Task: estimate the r2SCAN+D3(BJ) result for 2H-SnS2 (+1% biaxial strain in the (0001) plane).
Answer: cell volume per atom 23.2 Å3/atom

Q: What does r²SCAN give for YbCl2 in P42/mnm?
A: The cell volume per atom is 28.4 Å3/atom.
When YbCl2 (Pbca) is measured, the volume is 25.61 Å³/atom (diffraction).

Q: What does HSE06+D3 give for CuTe2I in P21/c?
A: The cell volume per atom is 28.9 Å3/atom.
When it is measured, the volume is 30.99 Å³/atom (diffraction).

Task: estimate the r2SCAN+rVV10 result for RbBa2O in Cmme.
Answer: cell volume per atom 58.5 Å3/atom